DFT results

| formula | space group | system | theory | remark | result | measured |
|---|---|---|---|---|---|---|
| CaUSi2O7 | #5 | - | r2SCAN+U | - | energy above hull 27 meV/atom; density 4.99 g/cm³ | - |
| BiInWO6 | #163 | - | r2SCAN shifted to the HSE06 gap | - | calculated onset above band gap 0.86 eV; onset of direct absorption at 10 per μm 3.52 eV; direct absorption at 589 nm 0.00 per μm; efficiency of an ideal solar cell 0.5 μm thick by direct absorption 3.2 % | - |
| Mg2SiO4 | Fd-3m | +2% biaxial strain in the (110) plane | SCAN+rVV10 | - | energy relative to the unstrained cell 9.396 meV/atom; mean in-plane stress, positive in tension 8.215 GPa | - |
| NbP2Se6 | P1 | double counting: fixed, bands: r2scan, kelvin: 600 | r2SCAN+DMFT at 600 K with a fixed double counting | - | magnetic ions' share of the states at the poorer edge of the gap by DMFT, taken as 0 if there is no gap or a wide band sets it 67 % | - |
| LiH2C5O4 | #2 | calculated at 300 K | r²SCAN | - | median speed (heat carriers along the best direction) 2.1 km/s | - |
| BaCuTeF | #11 | - | r²SCAN | - | density 6.27 g/cm³; cohesive energy 4.40 eV/atom | - |
| SnPb2CGe2 | I-4m2 | - | HSE06 | - | formation energy 0.74 eV per atom | - |
| CdGeP2 chalcopyrite | - | - | LDA | - | volume 21.8 Å³ per atom | volume = 22.15 Å³/atom (diffraction) |
| Cs2Hg3I8 | Cm | - | r2SCAN+rVV10 and r2SCAN | - | elastic constant (C46) -2.5 GPa | - |
| Cs2Ag2ThS4 | #12 | - | GGA-PBEsol | - | static dielectric constant 11.8 | - |
| Al2MoO6 | P42/mnm | - | r²SCAN | - | strongest infrared line 349 cm-1; strongest infrared line's intensity 3338 km/mol; total infrared intensity 13333 km/mol; highest polar longitudinal frequency 851 cm-1 | - |
| MgAgAl4 | #12 | +2.4% equibiaxial strain in (001), other strain components zero | EAM (force field) | - | lowest optical phonon at the zone centre (negative if imaginary) 44.52 cm⁻¹ | - |
| Rh2AgZn3 | #65 | - | r²SCAN | - | elastic constant (C44) 95.8 GPa; elastic constant (C55) 96.5 GPa; elastic constant (C66) 52.7 GPa | - |
| Na2Ni(C5O5)2·6H2O | #2 | - | HSE06 | - | calculated least direct gap 2.69 eV | - |
| YBiTeO6 | P-31c | - | r²SCAN | - | mean Bader basin volume (Y) 12.7 Å³; mean Bader basin volume (Bi) 18.5 Å³; mean Bader basin volume (Te) 8.6 Å³; mean Bader basin volume (O) 14.8 Å³ | - |
| UCoGe | #62 | (0 1 0) surface plane, film thickness 6.5 Å | r²SCAN | - | density of states within about 0.2 eV of the Fermi level 0.912 states/eV per atom; spin polarisation near the Fermi level 40.88 %; largest spin moment on one atom 2.130 μB | - |
| enargite-type Cu3PSe4 | - | calculated at 300 K | r²SCAN | - | lattice thermal conductivity (a) 2.9 W/(m K); lattice thermal conductivity (b) 2.7 W/(m K); lattice thermal conductivity (c) 3.4 W/(m K) | - |
| Cs2PdAu2 | Cmce | (010) surface, slab: large | RPBE | relaxed again to a b axis 10% longer than its try's | adsorption energy of H by RPBE 0.18 eV | - |
| ZrPt3 | #139 | - | r²SCAN | - | elastic Debye temperature 316.9 K | - |
| tetragonal CrB | - | - | r²SCAN | - | shear modulus 243 GPa; Young's modulus 562 GPa; Poisson ratio 0.16; density 6.33 g/cm³; hydrostatic bulk modulus 271 GPa; universal anisotropy index 0.10 | density = 6200 kg/m³ (tetragonal); CrB (Cmcm): bulk modulus = 269 GPa (powder, X-ray diffraction under hydrostatic compression) |
| SrCaNi2H6 | #129 | - | r2SCAN, from the optical spectrum | - | plasma energy of the free electrons 4.08 eV | - |
| TlMnTiTe3 | #11 | - | HSE06 | - | calculated band gap 1.12 eV | - |
| Li5SbO5 | #12 | electrons | r2SCAN + spin-orbit coupling | - | Seebeck coefficient at 600 K (doping 1e+18 per cm³) -510 μV/K; Seebeck coefficient at 600 K (doping 1e+19 per cm³) -314 μV/K; Seebeck coefficient at 600 K (doping 1e+20 per cm³) -137 μV/K | - |
| BaAlNbO5 | #15 | interstitial H (H_i), at the defect's most favorable μ limit | r2SCAN with HSE06 band edges | - | formation energy with Fermi level at valence band top (charge +1) -2.49 eV; formation energy with Fermi level at valence band top (charge 0) 1.29 eV; formation energy with Fermi level at valence band top (charge -1) 5.69 eV | - |